Calculated properties

| Crystal | Space group | Case | Theory | Result | measured |
|---|---|---|---|---|---|
| Ga₄Al₃P₇ (gallium aluminum phosphide) | Imm2 | Si atom occupying a Ga lattice site (site 1 of 2), 1/8 substitution | r2SCAN+D3(BJ)-ATM | calculated largest Eg near the Fermi energy 1.576 eV; calculated electronic gap between occupied and empty levels 0.000 eV | - |
| AlN (aluminum nitride) | Fm3̄m | Te atom occupying an Al lattice site, 1/27 substitution | AM05 | calculated largest Eg near the Fermi energy 2.985 eV; calculated electronic gap between occupied and empty levels 0.000 eV | undoped AlN (phase not stated): band gap = 6.2 eV (extrapolated to 0 K, Varshni fit) |
| Cs₂GeAs₂ | Ibam | Se atom occupying an As lattice site, 1/12 substitution | HSE06 | calculated largest Eg near the Fermi energy 0.747 eV; calculated electronic gap between occupied and empty levels 0.747 eV; cell spin magnetic moment 1 Bohr magnetons; largest on-site spin moment 0.186 Bohr magnetons | - |
| Ba3W2O9 | R-3c | Ca substituting for Ba, 1 in 6 | HSE06 | calculated largest Eg near the Fermi energy 5.159 eV; calculated electronic gap between occupied and empty levels 5.159 eV | - |
| SnCdP₂ chalcopyrite | - | Se atom occupying a Sn lattice site, 1/8 substitution | HSEsol+SOC | calculated largest Eg near the Fermi energy 0.666 eV; calculated electronic gap between occupied and empty levels 0.666 eV | undoped SnCdP2 (chalcopyrite, I-42d): band gap = 1.17 eV (direct, lowest interband transition A) |
| BaLa₂ZnO₅ (barium lanthanum zinc oxide) | I4/mcm | Pb atom occupying a Ba lattice site, 1/4 substitution | PBEsol | calculated largest Eg near the Fermi energy 3.168 eV; calculated electronic gap between occupied and empty levels 3.168 eV | BaLa2ZnO5 (I4/mcm): optical gap = 4.7 eV (roughly, from a Tauc plot for an indirect gap, at an unstated temperature, by diffuse reflectance, on a powder) |
| ordered AlP₀.₂₅As₀.₂₅Sb₀.₅ | Amm2 | Zn atom occupying an Al lattice site (next to 2 As and 2 Sb), 1/24 substitution | HSE06 | calculated largest Eg near the Fermi energy 1.051 eV; calculated electronic gap between occupied and empty levels 0.000 eV | - |
| KNaPtTe₂ (potassium sodium platinum telluride) | Cmc2₁ | - | HSE06 | calculated largest Eg near the Fermi energy 1.691 eV; calculated electronic gap between occupied and empty levels 1.691 eV | - |